Computed values

[r2SCAN meta-GGA] Pt₂La₂O₇ (Fd-3m): magnetization M = 0.00 μ_B/atom
[r²SCAN+rVV10] C11H9ClN2 (P-1): energy above the convex hull = 247 meV atom⁻¹, cohesive energy Ec = 5.10 eV/atom, D_calc = 1.51 g/cm3
[r2SCAN meta-GGA] Pt₃CaB (P-6m2): unscreened plasma energy of the conduction electrons = 3.98 eV, lowest bare plasma energy over all polarisations = 3.88 eV, plasmonic figure of merit −ε′/ε″ at 633 nm = 0.03, percentage of solar radiation absorbed by an opaque slab = 39 %, visible light transmittance of a 10 nm film = 16 %, spectral width of the indefinite-permittivity range = 0.00 eV
[PBE0] spinel Cr₂MgO₄: theoretical direct band gap = 5.54 eV [lab value: Cr2MgO4 (Fd-3m): band gap = 2.98 eV (nanostructure)]
[DFT (PBEsol)] La2NbAsO8 (I-4m2), -1% biaxial strain in the (100) plane (remark: without LO-TO splitting): highest Γ-point phonon frequency = 881 cm^-1
[r2SCAN meta-GGA] Sc₂MnMg₂S₆ (C2/m): formation enthalpy = -1.79 eV/atom
[r²SCAN with HSE06 band edges] zircon-type VScO₄, H in an interstitial position (Hᵢ) (remark: further charges may be stable): 300 K emission peak width (FWHM) for capture of a VBM hole by the 0 charge state = 0.69 eV
[r2SCAN meta-GGA] InPtHo (P-62m): density of electronic states at εF = 0.78 per eV per atom
[r²SCAN+rVV10] NaMgSb (P4/nmm): C11 = 70.1 GPa, C12 = 5.3 GPa, C13 = 16.3 GPa, C33 = 56.9 GPa, C44 = 14.9 GPa, C66 = 13.6 GPa
[HSE06 hybrid DFT] SnSc₃N₂ (P6₃/mmc): wavenumber of the lowest-lying optical phonon at the Brillouin zone centre (negative if imaginary) = 61.86 cm^-1
[r²SCAN with HSE06 band edges] KS₂O₃ (Cc), Cl-on-O substitution (Cl_{O}), 4a site at (0.12, 0.06, 0.44): unpaired-spin count for q = +1 = 0.00, unpaired-spin count for q = 0 = 1, unpaired-spin count for q = -1 = 0.00
[r²SCAN+U] NpMg₃Cs₂F₁₂ (R-3m): volume = 16.4 Å³/atom
[r2SCAN meta-GGA] In₃Ti₄Y₂C₃ (C2/c): electric field gradient Vzz at Y = 4.18 ×10²¹ V/m², electric field gradient asymmetry η at the yttrium nucleus = 0.31
[r2SCAN meta-GGA] Ta₂Sr₂O₇ (Cmcm), Ta 4f level, reference: tantalum, in space group 229: core-level binding energy referenced to the VBM = 23.56 eV, core-level shift = 1.96 eV, initial-state shift = -0.01 eV, final-state contribution to the core-level shift = 1.97 eV
[r2SCAN meta-GGA] NiMnCaAs₂ (I-4m2): bulk modulus = 58 GPa
[HSE06 with spin–orbit coupling] HgSnS (Cmcm), electrons: S at carrier concentration 1e+18 cm⁻³ and T = 300 K = -16 μV/K, S at carrier concentration 1e+19 cm⁻³ and T = 300 K = -17 μV/K, S at carrier concentration 1e+20 cm⁻³ and T = 300 K = -21 μV/K, S at carrier concentration 1e+21 cm⁻³ and T = 300 K = -11 μV/K